beryllium tin fluoride (BeSnF4) [P2_1] was studied in r²SCAN, where its E_compound − E_competing phases equals 7 meV/atom.

hexagonal close-packed ruthenium (3 GPa) was studied in GGA-PBEsol, where its mean atomic volume equals 13 Å^3/atom. Experiment gives Ru (P63/mmc) at ambient pressure a volume of 13.57 Å³/atom (diffraction).

Within PBEsol+DMFT at 600 K with a fixed double counting, paramagnetic, CoSbTe [Pmn2_1] (double counting: fixed, kelvin: 600) is found to have a DMFT-calculated electronic gap of the paramagnet of 0.0 eV, an effective mass enhancement from dynamical mean-field theory of 1.2, a γ_DMFT per f.u. of 2.5 mJ/(mol K²), a largest persistent on-site moment along one axis in the paramagnetic DMFT solution of 0.1 Bohr magnetons and a largest equal-time local moment ⟨m_z²⟩^(1/2) from dynamical mean-field theory (DMFT) of 1.37 Bohr magnetons.

face-centered cubic iridium was studied in DFT-LDA, where its K_0 equals 404 GPa. Experimentally, Ir (Fm-3m) has a bulk modulus of 355 GPa (fcc, 300 K).

Within PET-MAD-S 1.6 (machine-learned potential), TaMo2CN2 [P-6m2] is found to have a formation energy from the elements of -0.7 eV/atom.

intermetallic Pd2Cu2Zn3Sn2 [R-3m] (wavelength: 800, thickness: 10) was studied in PBEsol, from the optical spectrum, where its free-carrier plasma frequency ω_p equals 6.56 eV.

A sheet of 1T-TaS2 [P-3m1] (4 layers) was studied in DFT-LDA, where its cleavage energy equals 0.3 J/m2.

Within GGA-PBEsol, ordered Sc0.75Ga0.25N [R-3m] is found to have a softest optical mode frequency at q = 0 (negative if unstable) of 105.9 1/cm, a Tr(κ_L)/3 at 300 K of 10.21 W/m·K, a κ_L (⊥ c, 300 K) of 12.56 W/m·K, a c-axis lattice thermal conductivity at 300 K of 5.502 W/m·K and an isotropic average of the lattice thermal conductivity tensor at 300 K in the absence of isotopic disorder of 10.24 W/m·K.

Within PBEsol with the coupling to phonons, intermetallic Nb2Cd [Fmmm] is found to have a Sommerfeld coefficient of 9.00 mJ/(mol K²).

Within GGA-PBEsol, lithium niobium vanadium fluoride (Li2NbVF6) [R3] (shear strain of +2.25% between the [0001] and [11-20] directions) (remark: doubtful) is found to have a harmonic average of the effective mass of holes over crystal directions of 2.870 m_e, a strain energy E_s of 0.618 meV/atom and a shear stress component of 0.888 GPa.

lithium cobalt arsenide (LiCoAs) [Pnma] was studied in r²SCAN, where its density equals 5.76 g/cm^3, its E_compound − E_competing phases equals 13 meV/atom, its cohesive energy equals 3.51 eV/atom and its total density of states (TDOS) at E_F equals 0.51 per eV per atom.

Within GGA-PBE, sodium niobium oxide (NaNbO2) [P6_3/mmc] is found to have a density of 5.49 g/cm^3, an E_compound − E_competing phases of -53 meV/atom and a cohesive energy of 5.80 eV/atom.

Within GGA-PBEsol, bcc niobium is found to have a mean atomic volume of 17 Å^3/atom. Experiment gives it a volume of 18.56 Å³/atom (diffraction).

zinc-blende GaSb [F-43m] (-1% uniaxial strain along [001]) was studied in PBE0, where its calculated VBM–CBM gap equals 1.6 eV. Experimentally, unstrained GaSb (F-43m) has a band gap of 0.8 eV (80 K, optical absorption edge).

Within r²SCAN, CsEuTa2O7 [P4/mmm] is found to have a mean atomic volume of 16 Å^3/atom.

Within optB86b-vdW, LiErTe2 [R-3m] is found to have a density of 6.45 g/cm^3.